DFT results

[r2SCAN+U shifted to the HSE06 gap] Rb3Pb2MnF9 (P-3m1): refractive index extrapolated to infinite wavelength = 1.61, clamped-ion dielectric permittivity ε(∞) = 2.60, n(589 nm) = 1.64, static electronic birefringence = 0.003, birefringence Δn at 589 nm = 0.003, V_d = 30
[r2SCAN+D3(BJ)-ATM] W4Se6TeS (P1): density of states within about 0.4 eV of the Fermi energy = 0.213 states/eV per atom
[PET-OMat-S (machine-learned potential)] rhombohedral BaNiCu₂ (R3m): formation energy per atom = -0.02 eV per atom
[MS-PBEl] AlB2-type NbB2 (P6/mmm): density of states within about 0.2 eV of the Fermi energy = 0.334 states/eV per atom, mean Fermi speed = 8.489 10⁵ m/s
[r2SCAN+rVV10] rhombohedral MgAl₂Se₄ (R3̄m): a-axis CTE at room temperature = 8.6 10⁻⁶/K, linear thermal expansion coefficient α_b at room temperature = 8.6 10⁻⁶/K, lattice thermal expansion coefficient (1/c)(dc/dT) at room temperature = 8.9 10⁻⁶/K
[DFT (r2SCAN)] cubic ZnSi₆₄ (P4̄3m): average Bader volume of Zn = 13.3 Å3, average Bader volume of Si = 20.1 Å3
[r2SCAN+rVV10] In(101) on B-ended TiB2(0001) (aluminium diboride structure): interfacial work of separation = 2.30 J/m^2, work of adhesion W_ad (at most 2γ_metal) = 1.03 J/m^2, wetting angle θ = 0 °, interfacial distance = 2.21 Å
[r2SCAN with spin–orbit coupling] C12H22CaO14 (C2), electrons (remark: The electrons are so heavy that they may hop rather than move in bands, which the calculation assumes): thermoelectric power at 600 K and a carrier density of 1e+18 cm⁻³ = -734 μV/K, thermoelectric power at 600 K and a carrier density of 1e+19 cm⁻³ = -535 μV/K, thermoelectric power at 600 K and a carrier density of 1e+20 cm⁻³ = -336 μV/K, thermoelectric power at 600 K and a carrier density of 1e+21 cm⁻³ = -134 μV/K
[r2SCAN+DMFT at 600 K] RuReO4 (P21), double counting: following, bands: r2scan, kelvin: 600: proportion of states on the magnetic ions at the poorer edge of the DMFT band gap, defined as 0 if the gap is absent or set by a broad band = 0.00 %
[SevenNet-0 (machine-learned potential)] AuZn2 (Fm-3m): mean atomic volume = 19.1 A^3/atom
[DFT (r2SCAN)] Am2Zr2O7 (Fd-3m): O 2p electron count per atom (filled states) = 4.9, DOS-weighted average of E − E_VBM over occupied O 2p states = -4.09 eV
[DFT (r2SCAN)] hexagonal BaGa₅ (P6/mmm): mean atomic volume = 22.5 A^3/atom
[r2SCAN+rVV10] body-centered cubic Ta (100)/rhombohedral Y₆WO₁₂ (011̄2) interface: shortest nearest-neighbour distance across the interface = 1.92 Å, interface dipole Δ = 0.917 eV
[hybrid DFT (HSE06)] triclinic La₂Ta₂(TeO₄)(PO₄)₄(SO₄) (P1): theoretical bandgap = 4.05 eV
[TM] tetragonal YRuPdSi₂ (I4̄m2), neutral interstitial H, 25 atoms/cell: density of states within about 0.4 eV of the Fermi energy = 0.428 states/eV per atom
[DFT (r2SCAN)] tetragonal Cu₂MgGeSe₄ (I4̄2m): electron eff. mass (ab plane) = 0.12 m_0, m_e* along c = 0.11 m_0
[DFT (r2SCAN)] Sc8Ge3SiTe4 (R-3m): density of states at the Fermi level = 0.13 per eV per atom
[hybrid DFT (HSE06)] tetragonal NaBiTi₂O₆ (P4mm), neutral vacancy on the O sublattice (4-fold site), 30 atoms/cell: theoretical energy of the lowest unoccupied state relative to the highest occupied state = 1.836 eV
[r2SCAN+rVV10] Cs4TlBr5 (I4): mean atomic volume = 44.7 A^3/atom
[HSE06 with spin-orbit coupling] alpha-GeSe (Pnma), r2SCAN+rVV10 optimized structure: theoretical bandgap = 1.33 eV; vs experiment: band gap = 1.2 eV (optical)
[DFT (r2SCAN)] SrBaHf2O6 (P4/mmm): crystal density = 7.965 g cm⁻³, average nearest-neighbour interatomic distance = 2.229 Å, cell parameter a = 4.134 Å, unit-cell parameter c = 8.268 Å, mean distance between the barium site and the 12 closest atoms = 2.948 Å
[r2SCAN+rVV10] trigonal Ti₂ZrSe₅Te (P3m1), biaxial ε_∥ = -1.5%, (0001) plane: cell parameter a = 3.619 Å, unit-cell parameter c = 18.81 Å, crystal density = 5.521 g cm⁻³, average nearest-neighbour interatomic distance = 2.613 Å, smallest first-neighbour distance of selenium = 2.525 Å, longest Se bond length in the first coordination shell = 2.662 Å
[hybrid DFT (HSE06)] α-quartz GeO₂, complex formed by interstitial H and substitutional N on the O site (remark: the host may rearrange around N_O(+2)): pair binding energy (Fermi level at the host's own trapped hole's level, energy cost of separating the pair) = -1.79 eV
[DFT (r2SCAN)] tetragonal Zr₂AgZn (P4/mmm): formation energy per atom = -0.14 eV per atom